First-principles data

With r2SCAN, we obtain for GaZn₂Pt₈ (#12) a density of states at the Fermi energy of 0.70 per eV per atom. Calculations on RaSbO₂Br (#63) with r2SCAN yield an atomic volume of 24 Å³/atom. With r2SCAN+SOC, we obtain for Co₉Ti₂Zr (#166) a magnetic anisotropy energy density of 0.90 MJ/m³, a magnetocrystalline anisotropy energy of 0.077 meV per magnetic atom, a μ₀H_a of 2.7 T, a κ (magnetic hardness) of 1.27, a theoretical (BH)_max of 140 kJ/m³ and a magnetic polarization J (spin only) of 0.84 T. With r2SCAN+rVV10, we obtain for Ba3PbBr4F4 (P4mm) a Ba 5p orbital occupancy per atom of 6.0, a VBM-referenced center of mass of the occupied Ba 5p partial DOS of -10.32 eV, a Pb 6s orbital occupancy per atom of 1.9, a VBM-referenced center of mass of the occupied Pb 6s partial DOS of -5.61 eV, a Pb 6p orbital occupancy per atom of 0.9 and a VBM-referenced center of mass of the occupied Pb 6p partial DOS of -2.61 eV. With HSE06, we obtain for the F-B pair (F_{C}–B_{C}) in 4H-SiC a pairing energy (positive = bound) for B_{C}⁻ + F_{C}³⁺ ⇌ (B_{C}–F_{C})²⁺ of 1.59 eV and a pairing energy (positive = bound) for B_{C}⁻ + F_{C}⁺ ⇌ (B_{C}–F_{C})⁰ of 0.90 eV. Calculations on Eu₂H₃Cl (#164) (+2.4% biaxial strain in the (0001) plane, other dimensions held) with PBEsol yield a mean nearest-neighbour distance of 2.494 Å, a smallest first-neighbour distance of chlorine of 3.032 Å and a longest center-to-vertex distance in the Cl coordination polyhedron of 3.278 Å. With r2SCAN, we obtain for RhPt₂S₄ (#74) a mean atoms-in-molecules (AIM) basin volume for Pt of 19.1 Å³, a mean atoms-in-molecules (AIM) basin volume for Rh of 13.8 Å³ and a mean atoms-in-molecules (AIM) basin volume for S of 17.6 Å³. With r2SCAN, we obtain for WSc₂ (#129) a ρ_calc of 6.92 g/cm³, an energy above the lowest-energy combination of other phases of 69 meV per atom, an E_coh per atom of 5.27 eV/atom and a D(EF) of 0.75 per eV per atom. Calculations on ZnPt₈Ba₃ (#160) with r2SCAN yield a mean atoms-in-molecules (AIM) basin volume for Ba of 21.3 Å³, a mean atoms-in-molecules (AIM) basin volume for Pt of 20.4 Å³ and a mean atoms-in-molecules (AIM) basin volume for Zn of 16.3 Å³. Calculations on Fm-3m SrCl2(111) on P63/mmc MoS2(0001), fit 2 with r2SCAN+rVV10 with HSE06 band edges yield a ΔEv (SrCl₂ relative to MoS₂) of -2.50 eV and a ΔEc (SrCl₂ relative to MoS₂) of 2.70 eV. With r2SCAN+rVV10 shifted to the HSE06 gap, we obtain for C4H5N3I2 (P-1) a direct absorption edge (α = 1 μm⁻¹) of 4.78 eV, a calculated energy difference ΔE (absorption onset minus band gap) of 0.20 eV, a direct absorption edge (α = 10 μm⁻¹) of 4.96 eV, a direct-transition absorption coefficient α(589 nm) of 0.00 per μm and an ideal solar conversion efficiency of a 0.5 micron thick PV cell without phonon-assisted absorption of 0.0 %. With HSE06, we obtain for Hf₂Y (#166) a density of states within about 0.2 eV of the Fermi energy of 0.694 states/eV per atom and a mean Fermi speed of 3.689 10⁵ m/s. With HSE06, we obtain for Sr3Fe3TaSi2O14 (P321) a calculated electronic band gap of 4.1 eV. With SCAN, we obtain for Cu₃Ba₂O₄Cl₂ (#139) a total magnetic moment per atom of 0.1 μB per atom. Calculations on La2Zn17 (R-3m) with PET-OMat-S (machine-learned potential) yield an atomic volume of 17 Å³/atom. In experiments on it, the volume is 16.89 Å³/atom (diffraction). Calculations on ordered Bi₂S₂.₅Te₀.₅ (#12) with PET-OMAD-S (machine-learned potential) yield a compression modulus of 21 GPa.